RaPtCm2O5 [P4/mbm, no. 127] by r²SCAN → n-type DOS effective mass 14 m_0, effective conduction band density of states (300 K) 1.3e+21 cm⁻³, separation between the lowest conduction band and the next one of the same spin 0.00 eV, hole effective mass 5.8 m_0, density-of-states mass md* for holes 15 m_0, valence band effective density of states Nv at room temperature 1.4e+21 cm⁻³
O6 Pb1 Ra2 Ti1 [Fm-3m, no. 225] by r²SCAN → compression modulus 144 GPa
In1 S1 Sb3 Se2 Te3 [Cm, no. 8] by optB88-vdW → directional harmonic mean hole mass ⟨1/mh*⟩⁻¹ 0.340 m_0
ordered Hg0.4Zn0.6S0.8Se0.2 [I-4m2, no. 119] by GGA-PBEsol → lowest zone-center optical phonon frequency (negative if imaginary) 24.03 1/cm
SrZn2Ga2 [I4/mmm] by r²SCAN → ΔEf -0.4 eV per atom
Al1 Fe4 Ni15 [P4/mmm, no. 123] by r²SCAN → μ_0M_s 1.19 T, spin polarisation at the Fermi level -49 %
Bi4I [C2/m] by r²SCAN+rVV10 → resistivity–mean free path product along the worst axis 119 ×10⁻¹⁶ Ω m²
Cd2ZnTe3 [P1], Cu substituting for Zn (site 2 of 2), 1 in 4 by HSE (remark: doubtful: it includes the strain energy of another functional's geometry) → substitutional energy 1.5 eV
Sb2 Yb1 Zn2 [P-3m1, no. 164] by r²SCAN+rVV10 (remark: metallic, and in good metals electrons carry most of the heat) → electronic part of the thermal conductivity (WF law, r2SCAN, 300 K) 12 W m-1 K-1, K/μ 2.78, speed of longitudinal sound waves 3.33 km s⁻¹, speed of sound (transverse waves) 1.64 km s⁻¹, average sound speed v_avg 1.84 km s⁻¹, ΘD 189 K, minimum lattice thermal conductivity 0.44 W m-1 K-1; vs lab value: Debye temperature 204 K (trigonal CaAl2Si2 type, calorimetric, specific heat)
ScZrRhCu [F-43m], at 6 GPa by DFT-LDA → atomic volume 16 Å³/atom
Fm-3m ScSb(100) on Fm-3m BaS(100) by r²SCAN+rVV10 with HSE06 band edges (remark: this method failed a lab check: a barrier's change between two metals on one substrate) → barrier height ΦBn 1.30 eV, barrier height ΦBp 1.77 eV
Na2 O3 S2 [P21/c, no. 14], self-trapped hole polaron by r²SCAN → trapping energy 1.03 eV, energy level above the valence band maximum 2.51 eV, lattice distortion energy 1.48 eV